Measured properties

Ti3ZnC2 (P63/mmc, 12 atoms per cell, powder XRD) by measurement -> unit cell volume 155.2 Å³, or 12.93 Å³ per atom
C6H3O3NI2 (P-1, 30 atoms per cell, 120 K, diffraction) by measurement -> unit cell volume 432.6 Å³, or 14.42 Å³ per atom
CaCuO2 (P4/mmm, Z = 1, powder) by measurement -> unit cell volume 47.16 Å³, or 11.79 Å³ per atom
MgCO3 (G0_1 type, R-3c, hexagonal axes, Z = 6) by measurement -> unit cell volume 273.2 Å³, or 9.11 Å³ per atom
LaMnPO (P4/nmm, Z = 2, experimental structure quoted from Simonson et al. 2012) by measurement -> unit cell volume 145.6 Å³, or 18.20 Å³ per atom
BaSiN2 (Cmce, 32 atoms per cell, 150 K, X-ray diffraction) by measurement -> unit cell volume 483 Å³, or 15.09 Å³ per atom
Y3Al3NiGe2 (P-62m, Z = 1, diffraction) by measurement -> unit cell volume 173.8 Å³, or 19.31 Å³ per atom
C11H8O3 (C2/c, 88 atoms per cell, 291 K, diffraction) by measurement -> unit cell volume 900.2 Å³, or 10.23 Å³ per atom
Nb3In (Pm-3n, 8 atoms per cell, powder) by measurement -> unit cell volume 148.9 Å³, or 18.61 Å³ per atom
RbH3C3SN2O3 (I41/a, 208 atoms per cell, 296 K, diffraction) by measurement -> unit cell volume 2837 Å³, or 13.64 Å³ per atom
ZnIn2S4 (polytype IIb, P63mc, 14 atoms per cell, 300 K) by measurement -> unit cell volume 316.8 Å³, or 22.63 Å³ per atom
Nb3Ga (Pm-3n, Z = 2, arc-melted, annealed) by measurement -> unit cell volume 138.2 Å³, or 17.27 Å³ per atom
RbNiBr3 (P63/mmc, Z = 2, diffraction) by measurement -> unit cell volume 284 Å³, or 28.40 Å³ per atom
SrO (rock-salt, Fm-3m, 8 atoms per cell) by measurement -> unit cell volume 136.1 Å³, or 17.01 Å³ per atom
Gd3Fe5O12 (Ia-3d, 160 atoms per cell, diffraction) by measurement -> unit cell volume 1939 Å³, or 12.12 Å³ per atom
VGaRu2 (Fm-3m, Z = 4) by measurement -> unit cell volume 214.8 Å³, or 13.43 Å³ per atom
H3C4N3 (Pc, Z = 2, 158 K, diffraction) by measurement -> unit cell volume 214.8 Å³, or 10.74 Å³ per atom
AlAsO4 (P3121, 18 atoms per cell, 173 K, diffraction) by measurement -> unit cell volume 245 Å³, or 13.61 Å³ per atom
GdBRh3 (Pm-3m, 5 atoms per cell, diffraction) by measurement -> unit cell volume 73.19 Å³, or 14.64 Å³ per atom
CuFeO2 (CsCl2I type, R-3m, hexagonal axes, Z = 3) by measurement -> unit cell volume 135.7 Å³, or 11.31 Å³ per atom
ZrIr3 (Pm-3m, Z = 1, diffraction) by measurement -> unit cell volume 61.16 Å³, or 15.29 Å³ per atom
KSrCO3F (P-6m2, 7 atoms per cell) by measurement -> unit cell volume 112.5 Å³, or 16.07 Å³ per atom
CoF2 (rutile, P42/mnm, 6 atoms per cell) by measurement -> unit cell volume 70.07 Å³, or 11.68 Å³ per atom
PbS (Fm-3m, 8 atoms per cell, 150 K, diffraction) by measurement -> unit cell volume 207.3 Å³, or 25.91 Å³ per atom